Simulation summary

We ran r2SCAN+rVV10 on hexagonal As1 K1 Zn1 [P6$_3$/mmc] (at 600 kelvin) and found that its lattice heat conductivity is 2.0 W m⁻¹ K⁻¹, its κ$_L$ (isotopically pure) is 2.0 W m⁻¹ K⁻¹, its κ$_{ph}$ with boundary scattering for 100 nm grains is 1.6 W m⁻¹ K⁻¹, its phonon thermal diffusivity is 1.2 mm²/s, its volumetric specific heat at constant volume is 1.59 MJ/(m³ K) and its heat-capacity-weighted anharmonic linewidth (% of frequency) is 5.1.
We ran GGA-PBEsol on orthorhombic Ba2 Lu2 O5 [Ima2] ((100) plane strained biaxially by +1.5%, remaining dimensions unchanged) (remark: doubtful) and found that its directionally averaged hole effective mass (harmonic mean) is 0.859 m₀.
When conduction-band electrons in triclinic CaHPO$_4$ (dicalcium phosphate) [P1] is calculated with r2SCAN + spin-orbit coupling, the peak thermoelectric power factor per relaxation time at 300 K is 3.0 ×10¹⁰ W/(m K² s), the peak thermoelectric power factor per relaxation time at 600 K is 8.3 ×10¹⁰ W/(m K² s) and the peak thermoelectric power factor per relaxation time at 900 K is 15 ×10¹⁰ W/(m K² s).
When rhombohedral C6 Ca1 K6 N12 Na1 Sc1 [R3m] (temperature: 300) is calculated with HSE06 hybrid DFT, the lattice thermal conductivity along the c axis at 300 K (BTE, HSE06) is 0.67 W m⁻¹ K⁻¹.
We ran HSE06 hybrid DFT on monoclinic F1 O3 V2 [C2] and found that its computed direct band gap is 2.06 eV.
When tetragonal As1 Bi1 Sc2 Zr2 [I4mm] is calculated with r2SCAN meta-GGA, the average partial charge on scandium by Bader partitioning is 1.42 e, the average partial charge on zirconium by Bader partitioning is 0.52 e, the average partial charge on bismuth by Bader partitioning is -1.89 e and the average partial charge on arsenic by Bader partitioning is -1.99 e.
When orthorhombic N9 O1 Si5 Y3 [Pbcm] is calculated with r2SCAN meta-GGA, the strongest IR peak position is 843 cm-1, the IR intensity of the most intense mode is 1716 km/mol, the total infrared intensity is 23012 km/mol and the largest ω$_{LO}$ among the polar modes is 1198 cm-1.
When CdZnS2 [Pmn21] is calculated with r2SCAN shifted to the HSE06 gap, the real part of the refractive index for E ∥ a at 589 nm is 2.40, the refractive index for 589 nm light polarised parallel to the b-axis is 2.43 and the real part of the refractive index for E ∥ c at 589 nm is 2.41.
We ran r2SCAN meta-GGA on fransoletite (Ca$_3$Be$_2$(HPO$_4$)$_2$(PO$_4$)$_2$·4H$_2$O) and found that its hole eff. mass (c direction) is 6.0 m₀ and its m$_h$* (∥ b) is 25 m₀.
When tetragonal Hf1 Ti2 Zn1 [P4/mmm] is calculated with r2SCAN meta-GGA, the optical reflectivity R at 450 nm is 49 %, the optical reflectivity R at 550 nm is 57 %, the optical reflectivity R at 633 nm is 60 % and the optical reflectivity R at 650 nm is 61 %.
We ran r2SCAN+rVV10 on monoclinic Bi5 In4 [C2/m] and found that its C$_{11}$ is 55.4 GPa, its C$_{12}$ is 51.7 GPa, its C$_{13}$ is 33.3 GPa, its C$_{22}$ is 65.9 GPa, its C$_{23}$ is 26.9 GPa and its C$_{33}$ is 80.6 GPa.
We ran r2SCAN meta-GGA on monoclinic Ca6 S5 Se1 [C2/m] (pressure: 2 GPa) and found that its static relative permittivity is 10.4.
We ran HSE12s on Cd incorporated on the Zn sublattice in a sheet of S1 Se1 Sn1 Zn1 (on 1 of 9 sublattice sites) (remark: doubtful) and found that its VBM depth below vacuum is 6.28 eV.
When NiPd3 [Pm-3m] is calculated with r2SCAN meta-GGA, the EFG V$_{zz}$ (Ni) is 0.00 ×10²¹ V/m², the EFG V$_{zz}$ (Pd) is -0.96 ×10²¹ V/m², the (V$_{xx}$ − V$_{yy}$)/V$_{zz}$ at the Pd site is 0.00, the magnitude of the Pd quadrupole coupling constant is 15.3 MHz and the maximum palladium nuclear quadrupole resonance (NQR) frequency is 4.60 MHz.
When monoclinic Br6 Pb1 Pu1 [C2/m] is calculated with r2SCAN+rVV10, the energy above hull (E$_{hull}$) is 33 meV/atom, the cohesive energy of the solid is 3.31 eV atom⁻¹, the D$_{calc}$ is 5.47 g/cm³ and the formation energy per atom including spin-orbit coupling is -1.331 eV atom⁻¹.
Experimentally, C18H14O2S2 (P-1) at ambient pressure has a volume of 10.94 Å³/atom (293 K, diffraction). When triclinic C$_{18}$H$_{14}$O$_2$S$_2$ [P$\bar{1}$] (pressure: 1 GPa) is calculated with r2SCAN+D3(BJ), the atomic volume is 9.5 Å^3/atom.